Calculated properties

formula & symmetry & case & measured & method & remark & result \\
\hline
calcite-type zinc carbonate & - & - & - & DFT (r2SCAN) & - & hole mass (harmonic mean over directions) 1.678 m_e \\
MgCdSe2 & P3m1, No. 156 & on the lattice of MgZnSe2 & - & DFT (LDA) & - & hole mass (harmonic mean over directions) 0.346 m_e \\
Rb2NaRhF6 & Fm-3m, No. 225 & - & - & DFT (r2SCAN) & doubtful & hole mass (harmonic mean over directions) 7.161 m_e \\
InAl3P2As2 & P-4m2, No. 115 & - & - & PBE+D3(BJ) & - & hole mass (harmonic mean over directions) 0.263 m_e \\
Sr2ZnN2 & I4/mmm, No. 139 & +2.25% biaxial strain in the (001) plane & - & DFT-PBE & doubtful & hole mass (harmonic mean over directions) 0.813 m_e \\
lithium gallate (LiGaO2) & P4/mmm, No. 123 & -1.6% uniaxial strain along [001] & - & LAK & doubtful & hole mass (harmonic mean over directions) 1.281 m_e \\
Cu2O & Pn-3m & -0.5% biaxial strain in the (001) plane & unstrained Cu2O (cuprite, Pn-3m): hole mass = 0.58 m_e & MS2 & - & hole mass (harmonic mean over directions) 0.324 m_e \\
GaBPSb & P3m1, No. 156 & +3% biaxial strain in the (0001) plane & - & DFT-PBEsol & - & hole mass (harmonic mean over directions) 0.210 m_e; energy relative to the unstrained cell 23.25 meV/atom; mean in-plane stress, positive in tension 6.173 GPa \\
ScAlN2 & P-4m2, No. 115 & +0.75% biaxial strain in the (100) plane & - & DFT-PBEsol & - & hole mass (harmonic mean over directions) 1.860 m_e; energy relative to the unstrained cell 1.335 meV/atom; mean in-plane stress, positive in tension 2.467 GPa \\
beryllium hydride (BeH2) & P3121, No. 152 & - & - & DFT-PBEsol & doubtful & hole mass (harmonic mean over directions) 7.845 m_e; Poisson's ratio (Hill average) 0.176 \\
Mg2ZnO3 & I4/mmm, No. 139 & +2.25% biaxial strain in the (001) plane & - & DFT-PBE & - & hole mass (harmonic mean over directions) 0.893 m_e \\
K4Cl3Br & R-3m & - & - & PBE+D3 & - & hole mass (harmonic mean over directions) 2.331 m_e; shear modulus (Hill average) 8.54 GPa; Young's modulus (Hill average) 21.51 GPa; elastic constant C11 25.61 GPa; elastic constant C12 8.27 GPa \\
GaAl2As2P & Cm, No. 8 & +1.2% uniaxial strain along [100] & - & DFT-PBE & - & hole mass (harmonic mean over directions) 0.214 m_e; energy relative to the unstrained cell 1.261 meV/atom; uniaxial stress, positive in tension 1.486 GPa \\
β-cristobalite SiO2 & I-42d & at 4 GPa & - & PBE+D3 & doubtful & hole mass (harmonic mean over directions) 5.230 m_e \\
elpasolite CLLC & - & - & - & DFT-PBEsol & doubtful & hole mass (harmonic mean over directions) 1.770 m_e \\
WSSe & P-3m1, No. 164 & two-dimensional (2D) nanosheet, 3 layers & - & DFT (LDA) & - & hole mass (harmonic mean over directions) 0.763 m_e \\
TiSiC2 & P3m1 & +2% uniaxial strain along [0001] & - & DFT-PBEsol & doubtful & hole mass (harmonic mean over directions) 0.378 m_e \\
PbGeF8 & C2/m, No. 12 & - & - & PBE+D3 & doubtful & hole mass (harmonic mean over directions) 8.066 m_e \\
K4Mg4SbP3 & I4mm & - & - & DFT-PBEsol & doubtful & hole mass (harmonic mean over directions) 0.659 m_e \\
SrMoS4 & I41/a, No. 88 & - & - & DFT-PBE & - & hole mass (harmonic mean over directions) 1.335 m_e \\
Mg2TiSnO6 & R3, No. 146 & - & - & DFT-PBE & - & hole mass (harmonic mean over directions) 1.614 m_e; shear modulus (Hill average) 74.57 GPa; Young's modulus (Hill average) 191.4 GPa; highest zone-centre vibration of the computed cell 654.8 cm⁻¹; energy of mixing from MgTiO3 and MgSnO3 in the R-3 structure 27.65 meV/atom; Poisson's ratio (Hill average) 0.284 \\
rock-salt magnesium oxide & - & - & - & DFT (LDA) & - & hole mass (harmonic mean over directions) 0.866 m_e \\
cubic boron phosphide & - & - & - & r2SCAN+SOC & - & hole mass (harmonic mean over directions) 0.267 m_e \\
Tl2NaRhF6 & Fm-3m, No. 225 & - & - & DFT (r2SCAN) & doubtful & hole mass (harmonic mean over directions) 7.223 m_e \\
ScInN2 & C2/m & +1.5% biaxial strain in the (001) plane & - & DFT (r2SCAN) & doubtful & hole mass (harmonic mean over directions) 0.706 m_e \\
boron nitride (BN) & F-43m, No. 216 & at 6 GPa & - & DFT (r2SCAN) & - & hole mass (harmonic mean over directions) 0.502 m_e \\
RbN3 & P4/mmm & at 12 GPa & - & DFT (r2SCAN) & doubtful & hole mass (harmonic mean over directions) 1.511 m_e \\
antifluorite Na2Se & Fm-3m & - & - & DFT-PBEsol & doubtful & hole mass (harmonic mean over directions) 0.731 m_e \\
zinc-blende aluminum arsenide & F-43m, No. 216 & -1% uniaxial strain along [001] & unstrained AlAs (F-43m): shear modulus = 44 GPa, Young's modulus = 116 GPa & DFT-PBEsol & - & hole mass (harmonic mean over directions) 0.227 m_e; shear modulus (Hill average) 39.59 GPa; Young's modulus (Hill average) 100.7 GPa; energy relative to the unstrained cell 0.518 meV/atom; uniaxial stress, positive in tension -0.702 GPa \\
MgZn2In2O6 & R3m, No. 160 & +2.4% biaxial strain in the (0001) plane, other dimensions held & - & TPSS & doubtful & hole mass (harmonic mean over directions) 1.421 m_e \\
AgBiS2 & R-3m & - & - & DFT-PBE & - & hole mass (harmonic mean over directions) 0.261 m_e \\
rock-salt CsF & Fm-3m & -2% biaxial strain in the (001) plane & - & DFT (r2SCAN) & - & hole mass (harmonic mean over directions) 1.774 m_e; energy relative to the unstrained cell 5.117 meV/atom; mean in-plane stress, positive in tension -1.381 GPa \\